| Formula | Space group | Case | measured | Functional | Remark | Result |
|---|---|---|---|---|---|---|
| Cs2Ce2S5 | Cmce | - | - | HSE06 | - | calculated smallest direct gap 1.46 eV; calculated band gap including spin-orbit coupling 1.29 eV; calculated lowest direct bandgap including spin-orbit interaction 1.29 eV |
| ErNi4Au | F-43m | (110) surface, ending in half a plane of Ni over ErNi2Au | - | r²SCAN | - | tensile surface stress τ averaged over in-plane directions 1.7 N/m |
| TaS₂ homobilayer | - | - | - | r2SCAN+rVV10 | this method failed a lab check: work of separation | ideal work of separation 0.348 J/m^2 |
| Ba2ZnZrSe5 | Cmc21 | - | - | r2SCAN+rVV10 | - | Bader partial charge averaged over Ba sites 1.44 e; Bader partial charge averaged over Zn sites 0.78 e; Bader partial charge averaged over Zr sites 2.07 e; Bader partial charge averaged over Se sites -1.15 e |
| VInCa₂O₆ | P2₁/c | - | - | r²SCAN | - | ⟨V_Bader⟩(Ca) 11.4 Å^3; ⟨V_Bader⟩(In) 11.1 Å^3; ⟨V_Bader⟩(V) 6.1 Å^3; ⟨V_Bader⟩(O) 12.8 Å^3 |
| Sr₃CrB₃O₉ | R3̄ | - | - | r2SCAN+U | - | hull distance 0.0 meV/atom; crystallographic density D_x 4.38 g/cm³ |
| P63/mmc CuS(0001) on R-3m RbNdO2(0001) | - | - | - | r2SCAN+rVV10 | - | minimum atom–atom distance between film and substrate 3.45 Å; interface dipole potential 3.29 eV |
| AlTiSr₂O₆ | Fm3̄m | - | - | PET-OMAD-S (machine-learned potential) | without LO-TO splitting | highest phonon wavenumber at q = 0 (without LO–TO splitting) 776 cm-1 |
| Al₂In₃N₄As | Imm2 | - | - | PET-OMat-S (machine-learned potential) | - | Debye characteristic temperature from elastic data 397.0 K |
| Zr2Ti | Cmcm | - | - | r²SCAN | - | ρλ product along the least favorable axis 34.7 ×10⁻¹⁶ Ω m² |
| C₁₂H₁₂Br₆N₆Re | P1̄ | - | - | r2SCAN+rVV10 | - | m*_h (2° off [011]) 27 m0 |
| FeMnYB₂ | I4̄m2 | - | - | r²SCAN | - | ε_2 at 0.5 eV excluding the intraband (Drude) term 55; ε_2 at 0.75 eV excluding the intraband (Drude) term 35; ε_2 at 1 eV excluding the intraband (Drude) term 25; ε_2 at 1.25 eV excluding the intraband (Drude) term 26; ε_2 at 1.5 eV excluding the intraband (Drude) term 20; ε_2 at 2 eV excluding the intraband (Drude) term 16 |
| Ir₂SrO₆ | P3̄1m | - | - | HSE06 | - | calculated energy gap 0.0 eV |
| RaCo₂As₂O₈ | R3̄ | - | - | r2SCAN+U | - | ab-plane effective electron mass 0.38 m0; c-axis electron effective mass 0.47 m0 |
| CoV₂O₆·2H₂O | Pnma | - | - | r2SCAN+U | - | magnetic transition temperature (MFA) 1.6 K; Curie-Weiss temperature θ_CW -1.0 K |
| BeZn₅Se₄Br₄ | P222 | - | - | HSE06 | - | calculated energy gap 2.9 eV |
| (001)-oriented Sc₅N₇ surface | P4/mmm | - | - | r²SCAN | - | E_surf 0.2 J/m^2 |
| BiPd₄Mn | C2/m | - | - | r²SCAN | - | Mn 3d projected DOS at the Fermi level (states/eV per Mn atom) 0.22; Pd 4d projected DOS at the Fermi level (states/eV per Pd atom) 0.35; Bi 6s projected DOS at the Fermi level (states/eV per Bi atom) 0.081; Bi 6p projected DOS at the Fermi level (states/eV per Bi atom) 0.60 |
| Cu₃AsSe₄ | I4̄2m | [110], [001] shear strain component = +3% | - | r²SCAN | without LO-TO splitting | highest phonon wavenumber at q = 0 (without LO–TO splitting) 229 cm-1 |
| alpha-tantalum hemicarbide | P3̄m1 | - | - | r2SCAN + SOC | The undoped crystal's own electrons and holes change the coefficient by 10 μV/K or more up to 10²¹ per cm³ at 300 K, up to 10²¹ at 600 K and up to 10²¹ at 900 K, and the second set's often at heavier doping and lower temperature too. Those values, of which some even have their sign reversed, hang on the overlap, and on giving electrons and holes the same relaxation time. r2SCAN can close a real gap. HSE06 gives these bands no gap | intrinsic carrier density at 300 K 9.6e+20 cm^-3; intrinsic carrier density at 600 K 1e+21 cm^-3; intrinsic carrier density at 900 K 1.1e+21 cm^-3 |
| SbAlO3 | R3m | - | - | HSE06 | - | E_form -2.1 eV per atom |
| NiAs-type scandium monotelluride | - | [11̄00], [112̄0] shear strain component = +2.25% | - | r²SCAN | doubtful | average Fermi velocity 2.981 10⁵ m/s |
| UYSr₂O₆ | P2₁/c | - | - | r2SCAN+U | - | CBM effective mass 2.20 m0 |
| BiAg₂NaBr₆ | R3 | neutral hydrogen in an interstitial position, 30 atoms per supercell | - | PBEsol | - | calculated maximum gap around the Fermi energy 1.857 eV; calculated energy separation between the highest filled and lowest empty states 0.000 eV |
| Ti₃C₂Si | P6₃/mmc | zinc dopant on a titanium site (6-fold site), substituted fraction x = 1/24 | - | r²SCAN | - | substitution energy 5.2 eV |
| Zr(0001) deposited on CrB₄(101) | - | - | - | r2SCAN+rVV10 | - | work of separation W_sep 4.85 J/m^2; minimum atom–atom distance between film and substrate 2.39 Å; work function of the film minus that of the substrate -0.935 eV |
| (110)-oriented ordered Hf₀.₅Ti₀.₅Se₂ surface | Imma | d_slab = 10.3 Å | - | GAM | - | surface electron affinity 5.1 eV |
| TaTiN₂ | P6₃/mmc | - | - | r²SCAN | - | crystallographic density D_x 10.59 g/cm³; cohesion energy 7.14 eV per atom; density of states at the Fermi level 0.465 per eV per atom |
| lithium metagermanate (Li₂GeO₃) | Cmc2₁ | - | density 3.5 g/cm³ (single crystal, 293 K, ultrasonic velocity) | r²SCAN | - | hull distance 5 meV/atom; cohesion energy 4.72 eV per atom; crystallographic density D_x 3.53 g/cm³ |
| MgPt2Cu | P4/mmm | - | - | r²SCAN | - | Pt 5d orbital occupancy per atom 9.3; mean energy of the filled platinum 5d states measured from the Fermi level -2.97 eV; Cu 3d orbital occupancy per atom 9.8; mean energy of the filled copper 3d states measured from the Fermi level -2.29 eV |
| TiZnTeO₆ | P3̄1c | at T = 300 K | - | r²SCAN | - | phonon frequency below which 50% of the heat is carried 72 cm-1; phonon frequency below which 90% of the heat is carried 325 cm-1 |
| cubic boron arsenide | F4̄3m | external pressure of 6 GPa | BAs (F-43m) at ambient pressure: volume 13.63 Å³/atom (diffraction) | r²SCAN | - | mean atomic volume 13 Å^3/atom |